First-principles data

CrMo2Co6Zn3 [Cmmm] by HSE06 → calculated energy gap 0.0 eV
RuF2I2 [Cmmm] by r²SCAN+rVV10 → calculated energy gap 0.6 eV
ReW5MnLa3O24 [#1] by HSEsol → calculated energy gap 3.6 eV
HgPb2O2F2 [#12] by HSE06 → calculated energy gap 3.6 eV
Sc-Ir-Cu compound ScIrCu6 [#225] by v2-sregTM → calculated energy gap 0.0 eV
LaAgAs2 [Pbcm] by HSE06 → calculated energy gap 0.0 eV; vs measured: band gap = 0 eV (a metal, no gap)
magnesium silver indium telluride MgAgInTe3 [#8], same cell size and shape as MgAgGaTe3 by HSE06 → calculated energy gap 1.4 eV
ThP2S6 [#84] by HSE06 → calculated energy gap 3.5 eV
W-Au compound WAu3 [#59], uniaxially strained by -0.75% along [010] by OFR2 → calculated energy gap 0.0 eV
Rb3Pb2Br5Cl2 [I4/mmm] by HSE06 → calculated energy gap 2.6 eV
Bi2Se2Te [#160] by HSE06+D3(BJ) → calculated energy gap 0.5 eV; vs measured: Bi2Se2Te (alloy, R-3m): band gap = 0.25 eV (ARPES at 10-80 K)
ZrO2 [P42/nmc] by HSE06 → calculated energy gap 5.7 eV; vs measured: band gap = 5.8 eV (tetragonal)
Sr-Hf-Pd compound SrHfPd2 [#123], (110)-oriented surface, 7.2 Å thin film by BLYP → calculated energy gap 0.0 eV
SrCaFeP2O8 [#2] by HSE06 → calculated energy gap 4.0 eV
barium cerium oxide Ba2CeO4 [#55] by HSE06 → calculated energy gap 4.1 eV
zinc vanadium oxide ZnV3O4 [#221] by HSE06 → calculated energy gap 0.9 eV
potassium thallium plutonium bromide KTlPuBr6 [#163] by r²SCAN+rVV10 → calculated energy gap 0.7 eV
gallium tantalum oxide GaTaO4 [#60] by HSE06 → calculated energy gap 4.7 eV; vs measured: GaTaO4 (P2/c): band gap = 4.61 eV (powder, diffuse reflectance)
lanthanum actinium silver germanide LaAcAg2Ge2 [#164] by HSE06 → calculated energy gap 0.0 eV
MnTiF6 [P-1] by HSE06 → calculated energy gap 3.5 eV
UO2 [Fm-3m], on the r2SCAN+U structure by LC-ωPBE → calculated energy gap 8.6 eV; vs measured: band gap = 1.87 eV (approximate value)
NpRb2Cl2F4 [#12] by HSE06 → calculated energy gap 4.1 eV
CuSbF6 [#225] by HSE06 → calculated energy gap 1.5 eV
C12H8P8 [P-1] by HSE06 → calculated energy gap 2.8 eV